DFT results

Task: estimate the PET-OMAD-S (machine-learned potential) result for hexagonal ScSH (space group P-6m2).
Answer: B0 96 GPa

Task: estimate the r2SCAN result for orthorhombic Er₂CrFe₂Ge₅ (space group Ibam).
Answer: B0 99 GPa

Task: estimate the r2SCAN result for tetragonal FeRuRh₂Ir₄ (space group P4/mmm).
Answer: B0 311 GPa

Q: What does PBEsol give for orthorhombic Nb₇Cr (space group Cmmm)?
A: The B0 is 188 GPa.

Q: What does r2SCAN give for Ni8Zn3Si13 (space group R-3)?
A: The B0 is 163 GPa.

Q: What does r2SCAN give for orthorhombic Cr₂Rh₅Ir (space group Amm2)?
A: The B0 is 243 GPa.

Q: What does PBEsol give for tetragonal NbPt₆Sn (space group P4/mmm)?
A: The B0 is 244 GPa.

Task: estimate the PBEsol result for ScLaO3 (space group C2/c).
Answer: B0 156 GPa

Q: What does r2SCAN give for tetragonal Zr₅Zn₄In (space group P4/mmm)?
A: The B0 is 110 GPa.

Q: What does PET-MAD-S 1.6 (machine-learned potential) give for rhombohedral LiCa₂AgCl₆ (space group R3)?
A: The B0 is 33 GPa.

Task: estimate the PET-OMat-S (machine-learned potential) result for rhombohedral Zr₂CSb (space group R-3m).
Answer: B0 123 GPa

Task: estimate the SevenNet-l3i5 (machine-learned potential) result for trigonal LaGeNbO₆ (space group P-31c).
Answer: B0 135 GPa

Task: estimate the r2SCAN+U result for VWO4 (space group Pna21).
Answer: B0 234 GPa

Q: What does r2SCAN give for Au2Zn3 (space group Cmcm)?
A: The B0 is 125 GPa.

Task: estimate the r2SCAN result for tetragonal Ni₅GeSb (space group P4/mmm).
Answer: B0 172 GPa

Task: estimate the r2SCAN+rVV10 result for monoclinic CsAs₃O₈ (space group C2/c).
Answer: B0 69 GPa

Q: What does PBEsol give for Yb2Ti2O7 (space group Fd-3m)?
A: The B0 is 189 GPa.
Measurements on it find a bulk modulus of 219 GPa (high-pressure X-ray diffraction).

Task: estimate the PBEsol result for Ru2Co2NiSi10 (space group C2/m).
Answer: B0 187 GPa

Task: estimate the r2SCAN result for rhombohedral Zr₂VAl₃ (space group R-3m).
Answer: B0 119 GPa

Task: estimate the r2SCAN result for orthorhombic VCoRuRh (space group Pmmm).
Answer: B0 250 GPa

Q: What does SevenNet-l3i5 (machine-learned potential) give for cubic Zn₆SnO₈ (space group Fm-3m)?
A: The B0 is 139 GPa.

Q: What does r2SCAN give for monoclinic Cu₃SnO₄ (space group Cm)?
A: The B0 is 72 GPa.

Q: What does r2SCAN give for orthorhombic Sr₂Ga₃ (space group Cmcm)?
A: The B0 is 40 GPa.

Q: What does MACE-MPA-0 (machine-learned potential) give for tetragonal FeGa₂S₄ (space group P-42m) (remark: not the ground state)?
A: The B0 is 46 GPa.